Computed values

orthorhombic perovskite SrSnO3 (space group Pnma, orthorhombic) by DFT-r2SCAN → volumetric mass density 6.37 g/cc, energy relative to competing phases -39 meV atom⁻¹, cohesive energy 5.20 eV per atom [observed: density = 6.434 g/cm³ (perovskite, from unit-cell volume)]
LiGa2 (space group Fm-3m, cubic) by DFT-PBEsol → electronic DOS in a window of about ±0.2 eV centered on the Fermi energy 0.362 states/eV per atom, average vF 12.02 10⁵ m/s, G_Hill 8.57 GPa, Young's modulus (Voigt–Reuss–Hill average) 24.04 GPa, C11 50.32 GPa, C12 36.85 GPa
Ru2AlSi (space group P4/mmm, tetragonal), 1 + 1 superlattice by DFT-r2SCAN → heat of formation -0.77 eV per atom
YSi2 (space group R-3m, rhombohedral) by DFT-PBEsol → heat of formation -0.63 eV per atom
PdTe2 (space group P-3m1, trigonal), -2.4% biaxial strain in the (0001) plane by DFT-PBEsol → softest optical mode frequency at q = 0 (negative if unstable) 86.71 1/cm, ρab (phonon-limited, 300 K) 16.80 μΩ cm, phonon contribution to the c-axis resistivity at 300 K 18.94 μΩ cm, EPC constant λ 0.527, electron mean free path at 300 K 8.022 nm [observed: unstrained PdTe2 (CdI2 type, P-3m1): resistivity = 60 μΩ cm (ceramic, 300 K, electrical resistivity); unstrained PdTe2 (CdI2-type, P-3m1): resistivity = 70 μΩ cm (single crystal, in the basal plane, 300 K, electrical transport); unstrained PdTe2 (P-3m1): electron–phonon coupling constant = 0.59 (polycrystal, by McMillan's formula, McMillan formula with mu* = 0.13)]
WSeTe (space group P6_3mc, hexagonal), -2.25% biaxial strain in the (0001) plane by PBE+D3(BJ) → static dielectric constant ε0 16.1
cristobalite-type BAsO4, at 3 GPa by DFT-PBEsol → volume 11.0 Å3/atom [observed: BAsO4 (I-4) at ambient pressure: volume = 11.26 Å³/atom (diffraction)]
Cs2PoI6 (space group Fm-3m, cubic) by r2SCAN+rVV10 → calculated EP at the smallest direct gap 3.49 eV, calculated absorption onset offset E_onset − Eg 0.34 eV
(Sr, P) pair in the GaN host by VASP (PBE+U) → energy level above the valence-band maximum (VBM) 1.313 eV, emitted photon energy hν 1.55 eV, radiative electron trapping coefficient 0.0777 10⁻¹³ cm³/s
TlBeF3 (space group Cmc2_1, orthorhombic) by DFT-r2SCAN → static dielectric constant ε0 11.0
Sr2SnSe3 (space group Pnma) by DFT-HSE06 → calculated electronic band gap 0.98 eV
KTiPBr2 (space group P-6m2, hexagonal) by DFT-PBE → electronic DOS in a window of about ±0.4 eV centered on the Fermi energy 0.299 states/eV per atom
EuIrP (space group P2_13, cubic) by DFT-r2SCAN → volumetric mass density 10.20 g/cc, cohesive energy 5.45 eV per atom, density of states at the Fermi level 0.80 per eV per atom
AuSn3 (space group Pm-3m, cubic) by DFT-PBEsol (remark: without LO-TO splitting) → ω_max(Γ) 121 1/cm
Mg2NCl (space group I-42d, tetragonal) by DFT-r2SCAN → heat of formation -1.28 eV per atom
Cd3SnSe4 (space group P4/mmm, tetragonal) by DFT-PBEsol → K0 67 GPa
α-PbO (space group P4/nmm) by DFT (LDA) → calculated electronic band gap 1.25 eV [observed: band gap = 1.9 eV (litharge (α, tetragonal))]
LaCuSeS (space group Pnma) by DFT-PBE → calculated smallest direct band-gap energy Eg,dir 1.60 eV
Bi2HgO2S2 (space group C2/m) by r2SCAN+D4 → net magnetic moment μ 0.00 Bohr magnetons per atom
MgTi3ON3 (space group P4/mmm, tetragonal) by DFT-r2SCAN → volume 9.5 Å3/atom
L10 AuCu by DFT-r2SCAN (remark: doubtful: it includes the strain energy of another functional's geometry) → heat of formation -0.06 eV per atom [observed: formation enthalpy = -18 kJ/mol (at 320 K, by liquid tin solution calorimetry)]
SnF4 (space group I4/mmm, tetragonal) by G0W0 from r2SCAN → min. Eg^dir (G0W0, r2SCAN start) 7.88 eV, lowest direct bandgap relative to the fundamental bandgap (one-shot GW from r2SCAN) 0.18 eV
Ac4BiSb3O4 (space group Cm, monoclinic) by r2SCAN+rVV10 → volumetric mass density 8.29 g/cc, energy relative to competing phases 13 meV atom⁻¹, cohesive energy 5.59 eV per atom
Li8SnO6 (space group R-3, rhombohedral), -2% biaxial strain in the (10-10) plane by DFT-PBEsol → total energy per atom referenced to zero strain 5.080 meV atom⁻¹, half-trace of the in-plane stress tensor (compression negative) -4.252 GPa